First-principles data

r²SCAN+D3(BJ) run on Na3TeF [Pm-3m], (001)-plane biaxial strain: -0.8% finished: energy difference ΔE with respect to the unstrained lattice = 0.765 meV atom⁻¹, direction-averaged in-plane stress σip (positive for tension) = -0.685 GPa
r²SCAN+rVV10 shifted to the HSE06 gap run on C30H36S4 [P-1] finished: n at 589 nm along the indicatrix axis 38° from the crystallographic c axis = 1.63, principal refractive index at 589 nm (8° from b) = 2.13, refractive index n at 39° from [100] (λ = 589 nm) = 3.45
r2SCAN run on TaCr2/Ge(001) stack finished: interfacial energy per unit area (γ_int) = 0.93 J/m2
HSE06 run on C22H16F6N4O8S2U [P-1] finished: calculated band gap = 3.23 eV
PET-MAD-S 1.6 (machine-learned potential) run on Hg3In3As2PSe3 [Cm], +4.5% biaxial strain in the (010) plane, other dimensions held finished: lowest optical phonon frequency at Γ (imaginary shown as negative) = 27.79 cm⁻¹
r2SCAN run on CaPtIn [Pnma], (100) face, terminated by Ca over In finished: half the trace of the surface stress tensor (tensile positive) = 1.1 N/m
r²SCAN+rVV10 with HSE06 band edges run on BaSnF6(11-20)/CuAlS2(101) heterojunction finished: barrier height for holes going from the film to the substrate = -6.41 eV, barrier height for electrons going from the substrate to the film = -1.79 eV
PBEsol+DMFT run on Ir2PtNiAl2 [P4mm] finished: largest persistent d-electron local moment in the paramagnet = 0.133 μB, max. d-shell μ_inst = 0.971 μB, quasi-particle mass in units of the bare band mass = 1.144
HSE06+D3 run on Dy3GaS6 [Cmc21] (remark: 4f levels left out) finished: calculated band gap = 2.91 eV; vs experimental value: band gap = 2.8 eV (powder, optical absorption edge)
r2SCAN run on TmPd2Si2 [I4/mmm] finished: formation energy per atom = -0.96 eV atom⁻¹
r²SCAN+rVV10 run on Ti2GaN(0001)/Na2O(111) (remark: this method failed a lab check: work of separation) finished: work per unit area to separate the interface into two free surfaces = 0.506 J/m2
r²SCAN+rVV10 run on FeIn2Te3Se [P1] finished: effective mass of holes at 5° to the a-axis = 1.4 mₑ, hole mass along an axis tilted 21° from [10−1] = 6.8 mₑ, hole effective mass at 4° from the normal to the ac plane = 32 mₑ